Crystal & Space group & System & Functional & Remark & Result & experiment \\
\hline
Ca4 N8 Ta3 Zr1 & No. 166 & - & r²SCAN & - & theoretical band gap including spin-orbit coupling 0.00 eV & - \\
Cu1 Hf2 & No. 12 & - & r²SCAN & - & theoretical band gap including spin-orbit coupling 0.00 eV & - \\
Au1 Ti2 W1 & No. 123 & - & r²SCAN & - & theoretical band gap including spin-orbit coupling 0.00 eV & - \\
InGaSe (In content 37.5%) & No. 194 & disordered solid solution & HSE06 & - & theoretical band gap including spin-orbit coupling 1.54 eV; theoretical band-gap bowing 0.30 eV & - \\
Bi1 Cl12 Cs4 Sb1 & No. 141 & - & HSE06 & - & theoretical band gap including spin-orbit coupling 1.29 eV & - \\
Ac3 Cs4 Pm1 S8 & No. 166 & - & HSE06 & 4f levels left out & theoretical band gap including spin-orbit coupling 3.30 eV & - \\
Ca1 O4 Pt3 & No. 223 & - & HSE06 & - & theoretical band gap including spin-orbit coupling 0.00 eV & - \\
Fe1 Mn1 Sn4 & No. 97 & - & r²SCAN & - & theoretical band gap including spin-orbit coupling 0.00 eV & - \\
Pt1 Rh2 W1 & No. 40 & - & r²SCAN & - & theoretical band gap including spin-orbit coupling 0.00 eV & - \\
Ir2 Ru3 W3 & No. 47 & - & r²SCAN & - & theoretical band gap including spin-orbit coupling 0.00 eV & - \\
Lu1.3In0.7Si2O7 & C2/m & random alloy & HSE06 & - & theoretical band gap including spin-orbit coupling 5.46 eV; theoretical band-gap bowing 1.75 eV; E$_{g}$ bowing b including spin-orbit effects 1.84 eV & - \\
CuAl$_{0.25}$In$_{0.75}$Se$_{2}$ & No. 122 & disordered solid solution & HSE06 & - & theoretical band gap including spin-orbit coupling 1.02 eV; theoretical band-gap bowing 0.38 eV & CuAl0.25In0.75Se2 (alloy, I-42d): band gap 1.25 eV (film, long-wavelength edge of solar-cell quantum efficiency) \\
Al1 In1 Pt1 & No. 62 & - & r²SCAN & - & theoretical band gap including spin-orbit coupling 0.00 eV & - \\
Br6 K2 Sn1 Tl1 & No. 14 & - & r2SCAN+rVV10 & - & theoretical band gap including spin-orbit coupling 0.00 eV & - \\
Li3 Np3 S8 Ti1 & No. 166 & - & r²SCAN & - & theoretical band gap including spin-orbit coupling 0.00 eV & - \\
As3 Ge1 Pa2 & No. 115 & - & r²SCAN & - & theoretical band gap including spin-orbit coupling 0.00 eV & - \\
GaBi & C2/m & - & HSE06 & - & theoretical band gap including spin-orbit coupling 0.00 eV & - \\
Au1 Cu4 Ni1 & No. 12 & - & r²SCAN & - & theoretical band gap including spin-orbit coupling 0.00 eV & - \\
V4CrPt5 & P4/mmm & - & r²SCAN & - & theoretical band gap including spin-orbit coupling 0.00 eV & - \\
Rb4CdU3O12 & Im-3m & - & HSE06 & - & theoretical band gap including spin-orbit coupling 3.22 eV & - \\
Bi1 Sb4 Y5 & No. 71 & - & HSE06 & - & theoretical band gap including spin-orbit coupling 0.00 eV & - \\
Hf6 Ni1 Rh5 & No. 71 & - & r²SCAN & - & theoretical band gap including spin-orbit coupling 0.00 eV & - \\
Pt1 Rb1 Te3 U1 & No. 63 & - & r2SCAN+rVV10 & - & theoretical band gap including spin-orbit coupling 0.00 eV & - \\
Al8 Hf2 Pd1 & No. 123 & - & r²SCAN & - & theoretical band gap including spin-orbit coupling 0.00 eV & - \\
In1 Rb1 Sn1 & No. 129 & - & r²SCAN & - & theoretical band gap including spin-orbit coupling 0.00 eV & - \\
Zr2PdPt3Si4 & P-4m2 & - & r²SCAN & - & theoretical band gap including spin-orbit coupling 0.00 eV & - \\
Co2 Pd1 Te4 & No. 227 & - & HSE06 & - & theoretical band gap including spin-orbit coupling 0.00 eV & - \\
Ge2 Ir4 Si2 Zr3 & No. 71 & - & r²SCAN & - & theoretical band gap including spin-orbit coupling 0.00 eV & - \\
As4 Au2 Ba3 & No. 12 & - & HSE06 & - & theoretical band gap including spin-orbit coupling 0.00 eV & - \\
Ag8 Al7 Cd16 S32 Sb1 & No. 121 & - & HSEsol & - & theoretical band gap including spin-orbit coupling 1.45 eV; ρ$_{calc}$ 4.52 g/cm3; energy relative to competing phases 22 meV per atom & - \\
C5 Hf8 & No. 166 & - & r²SCAN & - & theoretical band gap including spin-orbit coupling 0.00 eV & - \\
Pt1 Zn2 & No. 63 & - & r²SCAN & - & theoretical band gap including spin-orbit coupling 0.00 eV & - \\